Simulation summary

crystal	space group	case	observed	method	atomic volume [Å³/atom]
Ga2BP3	P3m1	-2.4% uniaxial strain along [0001]	-	r²SCAN	17.1
SrPt₂InSn	P2₁/m, monoclinic	-	-	r²SCAN	23.4
InP	I4/m, tetragonal	-	InP (F-43m): volume = 25.27 Å³/atom (diffraction)	PBEsol	21.2
CaWF₆	R-3, rhombohedral	-	-	r²SCAN+U	16.6
Ti₄Ni₂O	Fd-3m, cubic	-	volume = 12.98 Å³/atom (diffraction)	r²SCAN+rVV10	12.7
K₂Pb₂Ge₂O₇	P-3, trigonal	-	-	r²SCAN	17.6
bcc Fe	Im-3m, cubic	↑↑ spin arrangement	Fe (Im-3m): volume = 11.70 Å³/atom (8 K, diffraction)	AM05	10.8
Nb₂Ni	P6₃/mmc, hexagonal	-	-	HSE12s	15.3
PbSn₂ZnTe₄	C2/m, monoclinic	-	-	r²SCAN	30.7
Cd3(AsO4)2	P-1	-	Cd3(AsO4)2 (P21/c): volume = 13.91 Å³/atom (diffraction)	r²SCAN	13.4
Mg₂Pt₂Ga	Immm, orthorhombic	-	-	r²SCAN	17.2
ScPd₂AgGa₂	P-3m1, trigonal	-	-	r²SCAN	16.4
AgBi2SnSe5	Cmc21	-	-	r²SCAN+rVV10	27.0
CmNbO₄	P2/c, monoclinic	-	-	r²SCAN	13.1
Ag₆GeSO₈	I4₁/amd, tetragonal	-	volume = 14.42 Å³/atom (diffraction)	PBEsol	13.5
ZnCdSn₃O₈	Cm, monoclinic	ε_[010] = +1%, uniaxial	-	r²SCAN	13.1